Benchmark for cotunnite (PbCl2) (Pnma)

Band gap
- measured: 4.86 eV (orthorhombic, 5 K, from n=1 and n=2 excitons, assumed hydrogenic, exciton series)
- calculated, PBEsol-1/2, on the r2SCAN+rVV10 structure: 5.46 eV
- calculated, HSE: 4.81 eV
- calculated, GW (G₀W₀@r2SCAN): 5.32 eV
- calculated, RPBE: 3.18 eV
- calculated, GLLB-SC, on the r2SCAN+rVV10 structure: 6.19 eV
- calculated, SCAN+rVV10: 4.17 eV
- calculated, DSH: 5.55 eV
- calculated, G₀W₀@PBE, on the r2SCAN+rVV10 structure: 5.35 eV
- calculated, r²SCAN: 4.31 eV
- calculated, GGA-PBE: 3.83 eV
- calculated, PBE0: 5.50 eV
- calculated, GW (G₀W₀@HSE06): 5.68 eV
- calculated, LAK: 4.50 eV
- calculated, r2SCAN+rVV10, corrected for spin-orbit coupling: 3.55 eV

Bulk modulus
- measured: 34 GPa
- measured: 28.94 GPa (orthorhombic, single crystal, 298 K, adiabatic, Hill average from single-crystal elastic constants, Brillouin scattering)
- calculated, r2SCAN+rVV10: 33 GPa
- calculated, GGA-PBEsol: 27.73 GPa
- calculated, PET-OMAD-S (machine-learned potential): 25.26 GPa
- calculated, r²SCAN: 27 GPa

Thermal expansion at 300 K
- measured: 31 10⁻⁶/K (293 to 393 K)
- calculated, r²SCAN: 27.57 10⁻⁶/K
- calculated, GGA-PBEsol: 25.82 10⁻⁶/K
- calculated, PET-OMAD-S (machine-learned potential): 24.19 10⁻⁶/K

Density
- measured: 5.98 g/cm³ (cotunnite)
- measured: 5.8 g/cm³ (cotunnite)
- calculated, r2SCAN+rVV10: 5.97 g/cm³
- calculated, HSEsol: 5.97 g/cm³
- calculated, r²SCAN: 5.785 g/cm³
- calculated, GGA-PBEsol: 6.025 g/cm³

Entropy at 300 K
- measured: 136 J/(mol K) (standard entropy, 298.15 K, evaluated compilation)
- calculated, PET-OMAD-S (machine-learned potential): 136.1 J/(K mol PbCl2)
- calculated, GGA-PBEsol: 133.6 J/(K mol PbCl2)
- calculated, r²SCAN: 134.7 J/(K mol PbCl2)

Shear modulus
- measured: 10.24 GPa (orthorhombic, single crystal, 298 K, isotropic Hill average from single-crystal elastic constants, Brillouin scattering)
- calculated, GGA-PBEsol: 10.26 GPa
- calculated, r2SCAN+rVV10: 12.7 GPa
- calculated, r²SCAN: 11 GPa
- calculated, PET-OMAD-S (machine-learned potential): 9.4 GPa